{"compound": "MgZnI4", "space_group": "Pnma", "system": "ion: Mn2+", "method": "a hybrid's calculation of manganese's light (HSE06 ΔSCF on r2SCAN+U's structure, scaled to measurement)", "Mn²⁺ photoluminescence (PL) energy [eV]": 1.88}
{"compound": "SrZnO2 (strontium zinc oxide)", "space_group": "Pnma", "method": "a hybrid's calculation of manganese's light (HSE06 ΔSCF on r2SCAN+U's structure, scaled to measurement)", "Mn²⁺ photoluminescence (PL) energy [eV]": 2.157}
{"compound": "LiCd2GaS4", "space_group": "Pmn2_1", "method": "a hybrid's calculation of manganese's light (HSE06 ΔSCF on r2SCAN+U's structure, scaled to measurement)", "Mn²⁺ photoluminescence (PL) energy [eV]": 2.174}